DFT results

Na2Al2O7B2 in R3 was studied in r2SCAN, where its energy of formation equals -2.76 eV per atom.
Within r2SCAN, Tl2SrO2 in P-3m1 is found to have an energy of formation of -1.62 eV per atom.
GaCuGe2P4 in Pmm2 was studied in HSE06, where its energy of formation equals -0.20 eV per atom.
Within r²SCAN+rVV10, Mn3AgSe4 in I-42m is found to have an energy of formation of -0.66 eV per atom.
Within r2SCAN, Mo2BaN4 in I422 is found to have an energy of formation of -0.54 eV per atom.
YAuO2 in R-3m was studied in r²SCANh, where its energy of formation equals -2.46 eV per atom.
MnNbAs in P-62m was studied in r2SCAN, where its energy of formation equals -0.52 eV per atom.
Ni4MnLu in F-43m was studied in r2SCAN, where its energy of formation equals -0.36 eV per atom.
Within r2SCAN, BaB2C4 in Amm2 is found to have an energy of formation of -0.29 eV per atom.
HfMoFe4 in P63mc was studied in PBEsol (remark: doubtful), where its energy of formation equals -0.17 eV per atom.
MnBa3O4 in Pmn2_1 was studied in r²SCAN+rVV10, where its energy of formation equals -2.52 eV per atom.
Within r2SCAN, RuLuSr2O6 double perovskite is found to have an energy of formation of -2.75 eV per atom.
MnBaSb2 in P4/nmm was studied in PBE, where its energy of formation equals -0.54 eV per atom.
HfCaLi2O4 in I-4m2 was studied in r2SCAN, where its energy of formation equals -3.01 eV per atom.
Within r2SCAN, BiPbLiF8 in I-4 is found to have an energy of formation of -2.48 eV per atom.
Within r2SCAN, MnLiCl3 in P1 is found to have an energy of formation of -1.79 eV per atom.
Within r2SCAN, Li2ZnPb in Fm-3m is found to have an energy of formation of -0.22 eV per atom.
FeMn2Bi3O9 in C2/m was studied in PBE+U, where its energy of formation equals -1.73 eV per atom.
Within r2SCAN, AgCN in R3m is found to have an energy of formation of 0.47 eV per atom. Experimentally, AgCN (R3m) has a formation enthalpy of 146 kJ/mol (298 K, tabulated standard enthalpy).
ordered Hg0.5Mg0.5Te in R3m was studied in LDA (remark: doubtful: it includes the strain energy of another functional's geometry), where its energy of formation equals -0.47 eV per atom.
rock-salt ThC in Fm-3m was studied in PBEsol, where its energy of formation equals -0.26 eV per atom. Experiment gives it a formation enthalpy of -29.6 kcal/mol (298.15 K, combustion calorimetry).
Within r2SCAN, Cs2Mo3O9(TeO3) in P63 is found to have an energy of formation of -2.04 eV per atom.
PdRbF3 in R-3m was studied in HSE06, where its energy of formation equals -1.97 eV per atom.
PtSr2 in Fm-3m was studied in r²SCAN+rVV10, where its energy of formation equals -0.68 eV per atom.
Within r²SCAN+D4, bismuth trisulfide in P6_3mc is found to have an energy of formation of -0.42 eV per atom. Measurements on Bi2S3 (Pnma) find a formation enthalpy of -143 kJ/mol (298 K).
Within RPBE, ScYAl2N4 in R3m is found to have an energy of formation of -1.16 eV per atom.
Within PBE+U, CoNa2F6 in P4_2/mnm is found to have an energy of formation of -2.46 eV per atom.
Al4Zr2C5 in R-3m was studied in r2SCAN, where its energy of formation equals -0.51 eV per atom.
bilayer nickelate La-326 was studied in r²SCAN+U, where its energy of formation equals -2.79 eV per atom.
ordered Hf0.5Zr0.5Se0.5S2.5 in Pm was studied in r²SCAN+rVV10, where its energy of formation equals -1.38 eV per atom.
Within r2SCAN, ordered Mg0.5Zn1.5TiO4 in C2/m is found to have an energy of formation of -2.57 eV per atom.
NiAg2Ba2O2Se2 in I4/mmm was studied in r2SCAN, where its energy of formation equals -1.46 eV per atom.